Computed values

r2SCAN predicts that Nd₃Sb₅O₁₂ [#217] has a strongest infrared line of 428 cm-1, a strongest infrared line's intensity of 6353 km/mol, a total infrared intensity of 18122 km/mol and a highest polar longitudinal frequency of 694 cm-1. r2SCAN predicts that CsHS₂O₇ [#2] has a mean Bader charge (Cs) of 0.95 e, a mean Bader charge (H) of 0.68 e, a mean Bader charge (S) of 3.97 e and a mean Bader charge (O) of -1.37 e. r2SCAN+rVV10 gives CsRbMoSeS₂ [#12] an energy above hull of 31 meV/atom, a cohesive energy of 3.87 eV/atom and a density of 3.83 g/cm³. r2SCAN+U gives AgCoF4 [Cmmm] an electron effective mass of 5.50 m_e. r2SCAN gives LaMnGa₄ [#51] a quadrupole coupling size (Mn) of 14.3 MHz and a highest NQR line (Mn) of 3.80 MHz. r2SCAN+rVV10 with HSE06 band edges gives a fluorine antisite on the oxygen site in TeOF₂ [#4] (2a position with (x, y, z) = (0.2, 0.54, 0.94)) (remark: further charges may be stable) a zero phonon line (hole capture at charge -1) of 3.35 eV, a relaxation energy (hole capture at charge -1) of 1.74 eV, a mean phonon energy (hole capture at charge -1) of 36 meV, a classical barrier to nonradiative capture (hole capture at charge -1) of 0.37 eV, an emission peak if radiative (hole capture at charge -1) of 1.61 eV and an emission width at 300 K (hole capture at charge -1) of 0.76 eV. r2SCAN predicts that MgPd₂Sn [#225] has a states at Fermi level with spin-orbit coupling of 0.34 per eV per atom. GW (G0W0 from r2SCAN) gives 6H-ZnS [P63mc] a calculated least direct gap of 3.69 eV, a quasiparticle weight at valence top of 0.78, a quasiparticle weight at conduction bottom of 0.81, a calculated band gap with spin-orbit coupling of 3.67 eV and a calculated least direct gap with spin-orbit coupling of 3.67 eV. Experiment gives ZnS (P63mc) a band gap of 3.84 eV (6H). HSE06 predicts that ordered Cu₂Sn₀.₅Ge₀.₅S₃ [#1] (superlattice, 1/1 stacking) has a calculated band gap of 0.88 eV. r2SCAN+rVV10 predicts that LuOAt [P4/nmm] has a nearest neighbours (Lu–O) of 2.20 Å and a nearest neighbours (Lu–At) of 3.39 Å. HSE06 + spin-orbit coupling gives holes in Ba₂P₇Br [#11] a highest power factor over relaxation time (300 K) of 12 ×10¹⁰ W/(m K² s), a highest power factor over relaxation time (600 K) of 27 ×10¹⁰ W/(m K² s) and a highest power factor over relaxation time (900 K) of 34 ×10¹⁰ W/(m K² s). r2SCAN predicts that a (101)-oriented Eu₂Ge surface [#62] (top layer Ge, then Eu) has a moment within spheres of topmost atoms (Eu) of 6.96 μB. r2SCAN gives La₈PdIn₂ [#71] a field gradient Vzz (Pd) of -9.79 ×10²¹ V/m², a field gradient's asymmetry (Pd) of 0.48, a quadrupole coupling size (Pd) of 156 MHz, a highest NQR line (Pd) of 45.0 MHz, a field gradient Vzz (In) of -3.65 ×10²¹ V/m² and a field gradient's asymmetry (In) of 0.19. evGW0@r2SCAN predicts that ordered Si₀.₅Ge₂.₅N₄ [#6] (+1.8% [001]/[010] shear strain) has a calculated band gap of 4.83 eV. r2SCAN+rVV10 gives P-62m Pd2Ge(10-10) on F-43m GaAs(110) a shortest distance across of 2.43 Å and an interface dipole of -0.0178 eV. HSE06 predicts that yttrium-site zirconium in hexagonal Y₂O₂S [#164] has a transition level above valence band (+1/0) of 3.72 eV, a transition level below conduction band (+1/0) of 0.42 eV, a transition level above valence band (0/-1) of 3.94 eV and a transition level below conduction band (0/-1) of 0.20 eV. HSE06 + spin-orbit coupling predicts that HgP₂ [#160] has a undoped conductivity over relaxation time (600 K) of 0.061 ×10¹⁸ per Ω m s and a undoped conductivity over relaxation time (900 K) of 0.90 ×10¹⁸ per Ω m s. LDA gives Bi substituting for Se in CuAlSeTe [I212121] (1 in 8) a substitution energy of 2.18 eV. r2SCAN gives a self-trapped hole (STH) in CdPtGeO₅ [#15] (remark: no self-trapped carrier was found) a trapping energy of 0.00 eV. r2SCAN+rVV10 predicts that wurtzite-stannite Ag₂HgSnSe₄ has a states at Fermi level with spin-orbit coupling of 0.002 per eV per atom. r2SCAN gives Ti₄GaC₂Sb [#187] a field gradient Vzz (Ga) of -16.0 ×10²¹ V/m², a field gradient's asymmetry (Ga) of 0.00, a quadrupole coupling size (Ga) of 66.0 MHz, a highest NQR line (Ga) of 33.0 MHz, a field gradient Vzz (C) of 0.16 ×10²¹ V/m² and a field gradient's asymmetry (C) of 0.00. PBEsol gives Cr3Au [Pm-3n] a formation energy of 0.30 eV/atom. r2SCAN+rVV10 gives Cu₂Fe₂WS₅ [#2] a volume of 17.1 Å³/atom. r2SCAN+rVV10 shifted to the HSE06 gap predicts that C₂₀H₁₄Br₄N₆O₆ [#2] has an onset of direct absorption at 1 per μm of 3.02 eV, a calculated onset above band gap of 0.04 eV, an onset of direct absorption at 10 per μm of 4.31 eV, a direct absorption at 589 nm of 0.00 per μm and an efficiency of an ideal solar cell 0.5 μm thick by direct absorption of 2.2 %. r2SCAN predicts that AgZnPO4 [P21/c] has a rms displacement at 298 K (Ag, a) of 0.149 Å, a rms displacement at 298 K (Ag, b) of 0.144 Å, a rms displacement at 298 K (Ag, c) of 0.137 Å, a rms displacement at 298 K (Zn, a) of 0.109 Å, a rms displacement at 298 K (Zn, b) of 0.101 Å and a rms displacement at 298 K (Zn, c) of 0.102 Å. DD-RSH-CAM predicts that a mercury antisite on the magnesium site in Mg₂HgTe₃ [#9] (4a position with (x, y, z) = (0, 0.08, 0)) (remark: further charges may be stable) has a transition level above valence band (+2/0) of 0.26 eV and a transition level below conduction band (+2/0) of 2.30 eV. r2SCAN predicts that ThCo2Si2 [I4/mmm] has a permittivity at 633 nm (ε1) of 5.9 and a permittivity at 633 nm (ε2) of 13. r2SCAN predicts that La2SnAs [Cmcm] has a shear modulus of 34 GPa and a Young's modulus of 86 GPa. r2SCAN gives a (100)-oriented ordered Cd₀.₂Zn₀.₈O surface [#119] (top layer CdZn₄O₅, then CdZn₄O₅) a surface energy of 1.07 J/m2. HSE06 predicts that B-Nb₂O₅ has a calculated least direct gap of 4.27 eV, a calculated band gap with spin-orbit coupling of 4.11 eV, a density of 5.24 g/cm³ and an energy above competing phases of 20 meV/atom. In the lab, it shows a density of 5.29 g/cm³ (B, X-ray). In the lab, Nb2O5 (orthorhombic, Pbam) shows a band gap of 3.5 eV. In the lab, Nb2O5 (phase not stated) shows a band gap of 3.4 eV (n-type). HSE06 gives Al₆TaV₃O₁₆ [#2] a volume of 9.3 Å³/atom. r2SCAN gives CoPt₃ [#221] a volume of 14.5 Å³/atom. Experiment gives it a volume of 14.06 Å³/atom (diffraction).